| Crystal | Space group | Functional | Remark | E_form [eV atom⁻¹] | expt. |
|---|---|---|---|---|---|
| columbite calcium metaniobate | - | RPBE | - | -2.71 | formation enthalpy -2664 kJ/mol (powder, 298.15 K) |
| RhZr2Sc | Immm | DFT (r2SCAN) | - | -0.46 | - |
| HgCdSr4P2As2 | Pm | optB88-vdW | doubtful: it includes the strain energy of another functional's geometry | -0.90 | - |
| AlPd7 | Fm-3m | DFT (r2SCAN) | - | -0.31 | - |